Computed values

## ZrTi2Pd4Sb4 [Pm]
r²SCAN results
shear modulus: 38.3 GPa
Young's modulus: 103 GPa
Poisson ratio: 0.35
density: 8.32 g/cm³
hydrostatic bulk modulus: 109 GPa
universal anisotropy index: 0.31

## Ti4VMn5 [P4/mmm]
r²SCAN results
net magnetic moment: 0.38 μB per atom

## Ti2NiAl3 [P63/mmc]
r²SCAN results
resistivity times mean free path along worst axis: 27.8 ×10⁻¹⁶ Ω m²
spin polarisation of current: -18 %

## Cu2PtSi [P21/m]
r²SCAN results
density: 10.98 g/cm³
energy above competing phases: 11 meV/atom
cohesive energy: 4.87 eV/atom
states at Fermi level: 0.27 per eV per atom

## triclinic CuWO4 [P-1], on the r2SCAN structure
mTASK results
calculated least direct gap: 1.57 eV

## CaHfZrN3 [P3m1]
r²SCAN results
least plasma energy over polarisations: 2.79 eV
ratio of the second-greatest to the greatest of the three principal plasma energies: 1
share of sunlight that a flat surface absorbs: 53 %
plasmonic quality −ε1/ε2 at 555 nm: 0.00
reflectance at 555 nm: 11 %

## C9H6O7Sr [P-1]
r²SCAN+rVV10 results
field gradient Vzz (Sr): 6.31 ×10²¹ V/m²
field gradient's asymmetry (Sr): 0.17
quadrupole coupling size (Sr): 46.5 MHz
highest NQR line (Sr): 7.74 MHz

## ordered Cd0.8Zn0.2F2 [R-3m]
r²SCAN results
energy above hull: 36 meV/atom
cohesive energy: 3.45 eV/atom
density: 6.24 g/cm³

## Na2SiSeO6 [R3], +0.75% biaxial strain in the (11-20) plane
GW (G₀W₀@r²SCAN) results
calculated band gap: 5.93 eV

## FeSi-type RuGe, [001] axis strained uniaxially by -2%
SOGGA results
volume: 13.8 Å³ per atom

## C9Fe3O9Te2 [P-1]
r²SCAN+rVV10 results
volume: 16.3 Å³ per atom
lab value: volume = 17.23 Å³/atom (diffraction)

## Sc2Mg3Ag4 [P-3m1]
r²SCAN results
nearest neighbours (Ag–Ag): 2.81 Å
nearest neighbours (Mg–Ag): 2.83 Å
nearest neighbours (Sc–Ag): 2.85 Å